{"formula": "InGaAs₂ (001) [zincblende (100)]/CaMg₂As₂ (101̄1) stack", "xc": "r2SCAN+rVV10", "work of separation [J/m2]": 0.77, "d_min (film–substrate) [angstrom]": 2.51, "interface dipole [eV]": 1.15}
{"formula": "Sc₂CF₂", "sg": "P3̄m1", "case": "native C interstitial", "xc": "r2SCAN+rVV10 with HSE06 band edges", "ZPL for capture of a valence-band hole (initial charge state 0) [eV]": 0.98, "Franck–Condon relaxation energy on hole trapping by the 0 charge state [eV]": 0.52, "average phonon energy for hole capture in charge state 0 [meV]": 72, "lower limit on the Huang–Rhys factor for hole capture by a center of charge 0": 7.1, "classical hole capture barrier (q = 0) [eV]": 0.10}
{"formula": "bismuth zirconate", "sg": "Fd3̄m", "xc": "G0W0 with spin-orbit coupling", "calculated energy band gap [eV]": 3.65, "experiment": "Bi2Zr2O7 (defect fluorite, Fm-3m): band gap = 2.27 eV (powder, UV-Vis-NIR diffuse reflectance)"}
{"formula": "AlInMnTe₄", "sg": "I4̄", "case": "at a temperature of 600 K", "xc": "r2SCAN+rVV10", "cutoff frequency for 50% of the phonon heat transport in 100 nm grains [cm-1]": 31, "cutoff frequency for 90% of the phonon heat transport in 100 nm grains [cm-1]": 61}
{"formula": "Pt3CuZn6", "sg": "P21/m", "xc": "r2SCAN", "ρλ along the worst axis [×10⁻¹⁶ Ω m²]": 20.0}
{"formula": "NbC₈", "sg": "P6/mmm", "xc": "LDA", "bulk modulus [GPa]": 255}
{"formula": "VNb₂Se₂S₄", "sg": "P3m1", "xc": "r2SCAN+rVV10", "average atomic basin volume of niobium from Bader analysis [Å^3]": 12.6, "average atomic basin volume of vanadium from Bader analysis [Å^3]": 9.9, "average atomic basin volume of selenium from Bader analysis [Å^3]": 27.1, "average atomic basin volume of sulfur from Bader analysis [Å^3]": 24.1}
{"formula": "PbBa₂F₆", "sg": "Immm", "case": "under biaxial strain of -0.8% in the (010) plane", "xc": "r2SCAN", "ΔE vs. the undeformed cell [meV atom⁻¹]": 0.752, "average in-plane stress (σxx + σyy)/2 (tensile > 0) [GPa]": -0.802}
{"formula": "TcPbO₄", "sg": "P2₁/c", "xc": "r2SCAN", "average Pb Bader charge [e]": 1.53, "average Tc Bader charge [e]": 2.40, "average O Bader charge [e]": -0.98}
{"formula": "silicon pyrophosphate", "sg": "P6₃/m", "xc": "HSE06", "calculated energy band gap [eV]": 8.26}
{"formula": "Mn₆O₁₁F", "sg": "Cm", "xc": "r2SCAN+U", "hole effective mass at 6° from the c axis [mₑ]": 0.66, "hole mass 6° off the bc-plane normal [mₑ]": 1.8, "m*h,b [mₑ]": 3.2}
{"formula": "K2TcI4Cl2", "sg": "C2/m", "xc": "r2SCAN+rVV10", "calculated smallest direct band-gap energy Eg,dir [eV]": 1.24, "calculated SOC-corrected band gap [eV]": 1.13}